Computed values

GaInSc2N4 (P3m1), +0.8% axial strain in the [0001] direction by hybrid DFT (HSE06) -> calculated E_g (direct) 2.443 eV
Ti2N2O (I4/mmm) by MN15 -> calculated E_g (direct) 3.797 eV
AlGa2P2Sb (P3m1) by hybrid DFT (HSE06) -> calculated E_g (direct) 0.550 eV
open-framework silicon (Si24) (Cmcm) by hybrid DFT (HSE06) -> calculated E_g (direct) 1.124 eV [expt.: smallest direct gap = 1.51 eV (single crystal, optical absorption)]
ScCsH2P2O8 (P2_1/c), +1.5% axial strain in the [100] direction by hybrid DFT (HSE06) -> calculated E_g (direct) 7.087 eV
NbTaSc2O8 (Pnc2), at a pressure of 12 GPa by hybrid DFT (HSE06) -> calculated E_g (direct) 4.745 eV
NaAgC2 (P4/mmm), (110) surface, 15.8 Å film by hybrid DFT (HSE06) -> calculated E_g (direct) 2.999 eV
C6H6N4O2 (P-1), at 6 GPa by DD-r2SCANH -> calculated E_g (direct) 5.167 eV
Co4LaNaO8 (F-43m) by rSCAN -> calculated E_g (direct) 1.847 eV
Zn2CdS3 (100) surface (Imm2), 7.7 Å thin film by hybrid DFT (HSE06) -> calculated E_g (direct) 3.188 eV
gold(III) phosphate (I-4), in the AuAsO4 lattice by hybrid DFT (HSE06) -> calculated E_g (direct) 3.244 eV
In3ZnAsTe4 (P1) by hybrid DFT (HSE06) -> calculated E_g (direct) 1.463 eV